First-principles data

Formula	Space group	System	Functional	Result	lab value
zinc-blende InP	F-43m, no. 216	-0.75% biaxial strain in the (001) plane	PET-OMat-S+D3(BJ) (machine-learned potential)	lattice thermal conductivity at 300 K, averaged over x, y and z 65.06 W/mK; in-plane (⊥ c) lattice thermal conductivity at 300 K 63.12 W/mK; κL along the c axis at 300 K 68.92 W/mK; isotropic average of the lattice thermal conductivity tensor at 300 K in the absence of isotopic disorder 65.70 W/mK	unstrained InP (F-43m): thermal conductivity = 68 W/(m K) (300 K, handbook value); unstrained InP (zincblende, F-43m): thermal conductivity = 68 W/(m K) (298 K)
YSeH	P-6m2	+2.4% uniaxial strain along [11-20]	GW (G₀W₀@PBE)	computed band-gap energy 2.26 eV	-
tetragonal Al2 N1 P1	P-4m2, no. 115	-	LDA	computed band-gap energy 0.00 eV	-
orthorhombic Al2 Co2 Fe1 Ti1	Imm2, no. 44	-	r2SCAN	theoretical density 6.49 g/cc; cohesion energy 4.80 eV atom⁻¹; Fermi-level density of states 0.114 per eV per atom	-
NaLiBr2	P4/mmm	-	PBEsol	incompressibility 25 GPa	-
hexagonal B7 H1 Os4 Ru2	P63/mmc, no. 194	-	time-dependent r2SCAN	energy loss at the strongest EEL peak by time-dependent density functional theory 29.1 eV	-
Si2Ge1 slab terminated by bromine on one face and hydrogen on the other, strained by −2.6% and carrying 1.2×10¹³ excess electrons per cm²	-	-	LDA (charged gate)	Stark shift of the band gap -76 meV; t_CET 1.41 nm	-
rhombohedral Cd1 F6 Na2 Zn1	R3, no. 146	-	LDA	mean atomic volume 12.4 Å3/atom	-
Na2H3CO4F	P21/m	+2% biaxial strain in the (010) plane	r2SCAN	effective mass of electrons 0.58 m0	-
Si2GeO6	C222	-	rigid-ion Morse (force field)	mean atomic volume 14.9 Å3/atom	-
orthorhombic Cd1 Cs1 Se3 Y1	Cmcm, no. 63	-	r2SCAN	electronic part of the relative permittivity (εel) 5.08	-
KNaB2O4	C2	-	r2SCAN	formation enthalpy -2.43 eV atom⁻¹	-
triclinic Co3 H4 O10 Pt2	P-1, no. 2	-	r2SCAN	computed band-gap energy 1.26 eV	-
rhombohedral F1 H3 N1	R-3m, no. 166	-	optB86b-vdW	net magnetization 0.00 μ_B/atom	-
orthorhombic C1 N1 Nb1 Ti1	Pmm2, no. 25	-	PBEsol	formation enthalpy -0.78 eV atom⁻¹	-
L12 LaPd3	-	-2.4% biaxial strain in the (001) plane	PET-OMAD-S (machine-learned potential)	lowest optical phonon frequency at Γ (imaginary shown as negative) -122.4 cm^-1	-